compound & method & cell volume \\
\hline
CsAgB10H10 (Pbcm, Z = 4, diffraction) & experiment & 976.2 Å³, or 11.09 Å³ per atom \\
NaClO3 (P213, Z = 4, 295 K) & experiment & 284.4 Å³, or 14.22 Å³ per atom \\
CuCo2S4 (spinel, Fd-3m, 56 atoms per cell) & experiment & 846.6 Å³, or 15.12 Å³ per atom \\
Cu5Yb (CaCu5 type, P6/mmm, Z = 1) & experiment & 91.35 Å³, or 15.23 Å³ per atom \\
Ti8C5 (trigonal ordered, R-3m, hexagonal axes, 39 atoms per cell) & experiment & 482.5 Å³, or 12.37 Å³ per atom \\
MnPdTe (C1b, F-43m, Z = 4, neutron powder diffraction) & experiment & 245.4 Å³, or 20.45 Å³ per atom \\
Mg (hexagonal, P63/mmc, 2 atoms per cell, 293 K) & experiment & 46.11 Å³, or 23.06 Å³ per atom \\
CeB2C2 (P4/mbm, Z = 2, diffraction) & experiment & 112.2 Å³, or 11.22 Å³ per atom \\
Mn2As (tetragonal Cu2Sb-type, P4/nmm, 6 atoms per cell) & experiment & 89.73 Å³, or 14.96 Å³ per atom \\
Nd3BWO9 (hexagonal distorted kagome, P63, 28 atoms per cell, single crystal, X-ray diffraction refinement) & experiment & 359.1 Å³, or 12.83 Å³ per atom \\
Fe3S4 (hR7, R-3m, 21 atoms per cell, hexagonal axes) & experiment & 359.8 Å³, or 17.13 Å³ per atom \\
PdFe3N (perovskite-like, M on 1a corner site, Pm-3m, 5 atoms per cell) & experiment & 57.78 Å³, or 11.56 Å³ per atom \\
C15H15Cl5Cu5N3S3 (Cm, 92 atoms per cell, 298 K, diffraction) & experiment & 1171 Å³, or 12.72 Å³ per atom \\
Tl (α, P63/mmc, 2 atoms per cell, 293 K) & experiment & 57.17 Å³, or 28.59 Å³ per atom \\
ZnTe (B3, F-43m, 8 atoms per cell) & experiment & 224.6 Å³, or 28.08 Å³ per atom \\
Pt (fcc, Fm-3m, 4 atoms per cell) & experiment & 60.42 Å³, or 15.10 Å³ per atom \\